1. Pb₂SrTe₃ in P-3m1, #164: PBEsol electron band mass 0.16 m_0
2. Fe₂CaO₄ in I4₁/amd, #141: r2SCAN+U electron band mass 15.00 m_0
3. zinc-blende CdSe, (110)-plane biaxial strain: +0.8%: mBEEF electron band mass 0.11 m_0 [experiment: CdSe (F-43m): electron mass = 0.119 m_e (film, doped, 10.5 nm, 4.2 K, cyclotron resonance)]
4. CdCa₄O₅ in I4/m, #87: r²SCAN electron band mass 0.43 m_0
5. CeLi₂O₃ in Cmmm, #65: r²SCAN electron band mass 30.00 m_0
6. Al₂Ca₃N₄ in C2/m, #12: r²SCAN electron band mass 0.40 m_0
7. NbBiO₄ in I4₁/amd, #141: LDA electron band mass 0.48 m_0
8. Mo₂Nb₂O₁₁ in R-3m, #166, 2D sheet, layer count 1: HSE12 electron band mass 0.56 m_0
9. SmNaTe₂ in R-3m, #166: r2SCAN+rVV10 electron band mass 0.44 m_0
10. GaInBi₂O₆ in P2₁/c, #14: r²SCAN electron band mass 0.84 m_0
11. Rb3PmSb2Te6 in C2/m: r2SCAN+rVV10 electron band mass 0.52 m_0
12. C14H13N3O in P21: r2SCAN+rVV10 electron band mass 7.90 m_0
13. Nb₃SeI₃Cl₄ in P3m1, #156: r2SCAN+rVV10 electron band mass 2.50 m_0
14. AlGaZnSeS₂Te in P1, #1: r2SCAN+SOC (remark: doubtful) electron band mass 0.23 m_0
15. Sr2CaPN in P4/mmm: r²SCAN electron band mass 0.27 m_0
16. C₂₀H₂₈CoN₄O₁₂ in P-1, #2: r2SCAN+rVV10 electron band mass 25.00 m_0
17. AgNa₂PS₄ in I-4, #82: PBEsol (remark: doubtful) electron band mass 0.30 m_0
18. InNaSiF₆ in P312, #149: LDA (remark: doubtful) electron band mass 0.82 m_0
19. ZrAs₂O₇ in C2/c, #15: r²SCAN electron band mass 0.88 m_0
20. SmVO4 in I41/amd: r²SCAN electron band mass 1.20 m_0
21. TaCaNO₂ in I4/mcm, #140: mBEEF electron band mass 0.35 m_0
22. Na2MnNpSe4 in P2/m: r²SCAN electron band mass 6.20 m_0
23. SiS2 in C2: r2SCAN+rVV10 electron band mass 0.84 m_0
24. Mg₃TeSe₂ in Immm, #71, (010)-plane biaxial strain: -1%: OFR2 electron band mass 0.28 m_0